Reported measurements

compound	cell volume (measured) [Å³]
NiH12N2O12 (P-1, Z = 2, 295 K, diffraction)	479.6
CdTe (zinc blende, F-43m, 8 atoms per cell)	272.3
HfPd (Cmcm, Z = 4, polycrystal, Rietveld refinement)	147.7
K2S (cubic, Fm-3m, Z = 4)	406.2
Ni3P (Ni3P type, I-4, 32 atoms per cell, annealed at 700 C, multiphase sample, XRD)	352
K2PtCl6 (Fm-3m, 36 atoms per cell, 298 K, X-ray powder diffraction)	928.3
TmCuAs2 (P4/nmm, Z = 2, 295 K, diffraction)	145.2
BaSnO3 (Pm-3m, Z = 1, powder X-ray diffraction)	69.81
TbSb (NaCl type, Fm-3m, Z = 4)	236
CsPbF3 (R3c, hexagonal axes, Z = 6, diffraction)	655.1
Ca3TaGa3Si2O14 (P321, 23 atoms per cell, 293 K, diffraction)	283.8
CaSi2 (α-ThSi2 type, I41/amd, Z = 4, high-pressure high-temperature synthesised form, X-ray diffraction)	248